Calculated properties

r2SCAN meta-GGA gives Ru5RhPt2 (#156) (remark: doubtful: it includes the strain energy of another functional's geometry) an energy of formation of 0.0 eV per atom.

r2SCAN+rVV10 gives S2O5F2 (#114) an energy of formation of -1.4 eV per atom.

DFT (PBEsol) gives Hf2ZrNbO8 (P-42m) an energy of formation of -3.3 eV per atom.

r2SCAN meta-GGA gives Mg4SnB2 (#164) an energy of formation of -0.1 eV per atom.

r2SCAN meta-GGA gives CaPdZn2Ge (Imm2) an energy of formation of -0.5 eV per atom.

r2SCAN meta-GGA gives LiCe2OsO6 (#14) (remark: doubtful: it includes the strain energy of another functional's geometry) an energy of formation of -2.8 eV per atom.

PET-OMat (a learned potential that was trained on PBE), at its own relaxed structure and not DFT's gives CaF2-type cobalt disilicide an energy of formation of -0.4 eV per atom. When it is measured, the formation enthalpy is -0.341 eV/atom (powder, 298 K, Knudsen effusion mass spectrometry).

r2SCAN+rVV10 predicts that C10H9FN2O4 (P-1) has an energy of formation of -0.3 eV per atom.

r2SCAN+U gives CaCr(CO3)2 (P-1) an energy of formation of -2.1 eV per atom.

r2SCAN meta-GGA predicts that YBi2Cu2O4Se2 (I4/mmm) has an energy of formation of -1.5 eV per atom.

DFT-LDA gives Ba3S2Se (P-3m1) an energy of formation of -2.3 eV per atom.

r2SCAN meta-GGA gives CdMnPoO6 (P-31c) an energy of formation of -1.3 eV per atom.

r2SCAN meta-GGA gives VRh8Pt2 (P-1) an energy of formation of -0.2 eV per atom.

rVV10 predicts that SnH3BrClF (#62) has an energy of formation of -0.4 eV per atom.

HSE06 hybrid DFT gives WTiZrSnS8 (#2) an energy of formation of -1.0 eV per atom.

r2SCAN meta-GGA predicts that RaZn2Si2O7 (#63) has an energy of formation of -2.7 eV per atom.